First-principles data

Q: What does DFT-r2SCAN give for Ce1 P2 Pd2 [I4/mmm]?
A: The on-site magnetic moment m_Ce is 0.86 μB.

Task: estimate the DFT-r2SCAN result for Cu3 Fe2 Pd3 [Immm].
Answer: on-site magnetic moment m_Fe 3.14 μB

Task: estimate the DFT-r2SCAN result for HfMnGe [P-62m].
Answer: on-site magnetic moment m_Hf -0.31 μB and on-site magnetic moment m_Mn 3.35 μB

Q: What does DFT-r2SCAN give for Ir1 Pt4 U1 [F-43m]?
A: The on-site magnetic moment m_U is 1.67 μB, the on-site magnetic moment m_Ir is -1.00 μB and the on-site magnetic moment m_Pt is -0.17 μB.

Q: What does r²SCAN+rVV10 give for C14H18N12NiO8 [P-1]?
A: The on-site magnetic moment m_Ni is 1.66 μB.

Task: estimate the r²SCAN+rVV10 result for C8H8Cl2CoN4S2 [C2/c].
Answer: on-site magnetic moment m_Co 2.43 μB and on-site magnetic moment m_Cl 0.05 μB

Q: What does DFT-r2SCAN give for NbVMn2 [Pmma]?
A: The on-site magnetic moment m_Nb is -0.84 μB and the on-site magnetic moment m_V is -2.03 μB.

Q: What does DFT-r2SCAN give for RbFeCrS3 [P21/m]?
A: The on-site magnetic moment m_Fe is 3.20 μB and the on-site magnetic moment m_Cr is -2.70 μB.

Task: estimate the DFT-r2SCAN result for Ag7 Cr1 [Fm-3m].
Answer: on-site magnetic moment m_Cr 4.02 μB

Q: What does DFT-r2SCAN give for ScTiAl4 [F-43m]?
A: The on-site magnetic moment m_Sc is 0.05 μB, the on-site magnetic moment m_Ti is 0.85 μB and the on-site magnetic moment m_Al is -0.03 μB.

Q: What does r²SCAN+U give for Fe1 Mo6 Na9 O24 [R-3]?
A: The on-site magnetic moment m_Fe is 4.03 μB.

Q: What does DFT-r2SCAN give for P1 Sc1 Zr1 [Pnma]?
A: The on-site magnetic moment m_Sc is 0.07 μB.

Task: estimate the r²SCAN+U+rVV10 result for Br8 Co2 Cs3 [R-3m].
Answer: on-site magnetic moment m_Co 2.49 μB

Task: estimate the DFT-r2SCAN result for B1 Co1 Rh2 Sc1 [P4/mmm].
Answer: on-site magnetic moment m_Sc -0.12 μB, on-site magnetic moment m_Co 1.16 μB, on-site magnetic moment m_Rh 0.10 μB and on-site magnetic moment m_B -0.05 μB

Q: What does r²SCAN+rVV10 give for C10H12CoN6O6 [C2/c]?
A: The on-site magnetic moment m_Co is 2.61 μB.

Task: estimate the DFT-r2SCAN result for Ir1 Ni5 [Cmmm].
Answer: on-site magnetic moment m_Ir 0.76 μB

Q: What does r²SCAN+rVV10 give for Br6 K1 Np1 Rb1 [P-31c]?
A: The on-site magnetic moment m_Np is 2.97 μB.

Q: What does r²SCAN+U give for Cr1 F5 Mn1 [C2/c]?
A: The on-site magnetic moment m_Mn is 4.18 μB and the on-site magnetic moment m_Cr is 2.43 μB.

Q: What does r²SCAN+U give for Bi1 Ni1 O3 [R-3]?
A: The on-site magnetic moment m_Bi is -0.08 μB, the on-site magnetic moment m_Ni is 1.65 μB and the on-site magnetic moment m_O is -0.16 μB.
Measurements on Bi1 Ni1 O3 (P-1) find an ordered moment of 1.76 μB (for Ni, 5 K, neutron powder diffraction).

Q: What does DFT-r2SCAN give for Co2 Pd2 Pt5 [P-1]?
A: The on-site magnetic moment m_Co is 2.30 μB and the on-site magnetic moment m_Pd is 0.32 μB.

Task: estimate the r²SCAN+U result for spinel CdCr2O4.
Answer: on-site magnetic moment m_Cr 2.49 μB

Task: estimate the DFT-r2SCAN result for CeIrH6 [R-3m].
Answer: on-site magnetic moment m_Ce 0.97 μB

Q: What does r²SCAN+rVV10 give for Tl3PbPu2S6 [C2/m]?
A: The on-site magnetic moment m_Pu is 4.39 μB.

Task: estimate the DFT-r2SCAN result for Eu1 Np1 O8 P2 [P-1].
Answer: on-site magnetic moment m_Eu 6.33 μB and on-site magnetic moment m_Np 3.17 μB

Q: What does DFT-r2SCAN give for Fe3Rh4Cu [R-3m]?
A: The on-site magnetic moment m_Cu is 0.06 μB.

Q: What does DFT-r2SCAN give for Bi1 Ca5 Ga2 [I4/mcm]?
A: The on-site magnetic moment m_Ga is 0.08 μB and the on-site magnetic moment m_Bi is 0.04 μB.

Q: What does r²SCAN+U+rVV10 give for Al1 Cl6 Cr1 [C2]?
A: The on-site magnetic moment m_Cr is 2.73 μB.

Task: estimate the DFT-r2SCAN result for Co1 Fe1 Hf1 [Imma].
Answer: on-site magnetic moment m_Hf -0.41 μB, on-site magnetic moment m_Fe 2.51 μB and on-site magnetic moment m_Co 1.34 μB

Task: estimate the DFT-r2SCAN result for Sc2MnNi3 [P63/mmc].
Answer: on-site magnetic moment m_Sc -0.25 μB, on-site magnetic moment m_Mn 3.32 μB and on-site magnetic moment m_Ni 0.40 μB

Task: estimate the DFT-r2SCAN result for Cr1 Ni1 Rh2 [P4/mmm].
Answer: on-site magnetic moment m_Cr 2.67 μB, on-site magnetic moment m_Ni -0.89 μB and on-site magnetic moment m_Rh -0.62 μB

Task: estimate the DFT-r2SCAN result for Y5Cu2Au [I4/mcm].
Answer: on-site magnetic moment m_Au 0.04 μB

Q: What does r²SCAN+U give for Cl6 Cs1 Np1 Pu1 [P-31c]?
A: The on-site magnetic moment m_Np is 3.77 μB and the on-site magnetic moment m_Pu is 5.42 μB.